First-principles data

Rb4Ba4TiNb2WO15(O2) (P1) by DFT-r2SCAN => bulk modulus 45 GPa
AlB2-type TaB2 (P6/mmm), +3% (10-10) biaxial strain by DFT-PBEsol => reflectance at 589 nm 71.18 %, refractive index at 589 nm 1.954, extinction coefficient at 589 nm 4.288, refractive index at 193 nm 2.198, extinction coefficient at 193 nm 2.047
Ba4Sb2O9 (P63/m) by DFT-r2SCAN => hole mass (in the ab plane) 3.1 m_e
Ga4AsP3 (P-43m) by DFT-r2SCAN => shear modulus 55 GPa, Young's modulus 136 GPa
Sr3As2O4F4 (P21/c) by a hybrid's calculation of manganese's light (HSE06 ΔSCF on r²SCAN+U's structure, scaled to measurement) => energy of Mn²⁺'s emission 2.31 eV
PbSe2 (I4/mcm), p-type transport by r²SCAN + SOC (remark: The undoped crystal's own electrons and holes change the coefficient by 10 μV/K or more up to 10²⁰ per cm³ at 300 K, up to 10²⁰ at 600 K and up to 10²⁰ at 900 K, and the second set's often at heavier doping and lower temperature too. Those values, of which some even have their sign reversed, hang on the overlap, and on giving electrons and holes the same relaxation time. r2SCAN can close a real gap. HSE06 gives these bands no gap) => Seebeck coefficient at 900 K (doping 1e+18 per cm³) -21 μV/K, Seebeck coefficient at 900 K (doping 1e+19 per cm³) -15 μV/K, Seebeck coefficient at 900 K (doping 1e+20 per cm³) 46 μV/K, Seebeck coefficient at 900 K (doping 1e+21 per cm³) 83 μV/K
AgAlSe2 (R-3m) by r²SCAN + SOC => r2SCAN gap with the coupling 1.35 eV; vs experiment: AgAlSe2 (I-42d): band gap 2.55 eV
Rb2K3InPb8 (R-3m) by DFT-r2SCAN => formation energy -0.30 eV/atom
Mg2TeS (R3m) by r²SCAN+rVV10 => mean phonon frequency (Mg) 241 cm-1, mean phonon frequency (Te) 100 cm-1, mean phonon frequency (S) 216 cm-1
CaCu2BS4 (I-42m) by DFT-r2SCAN => absorption of a small sphere in water (400 to 700 nm) 4.0 μm²/μm³, absorption of a small sphere in water (700 to 1350 nm) 15 μm²/μm³
NiGeIrO6 (P-31c) by r²SCAN+U => electron density of states mass 3.4 m_e, effective density of conduction states at 300 K 1.6e+20 per cm³, distance to the next conduction band of its spin 0.00 eV, hole mass 2.5 m_e, hole density of states mass 3.4 m_e, effective density of valence states at 300 K 1.6e+20 per cm³
MnPd5 (Amm2), +1.5% strain applied along the [100] axis by DFT-PBEsol => density of states within about 0.4 eV of the Fermi level 1.280 states/eV per atom, energy relative to the unstrained cell 1.927 meV/atom, uniaxial stress, positive in tension 2.926 GPa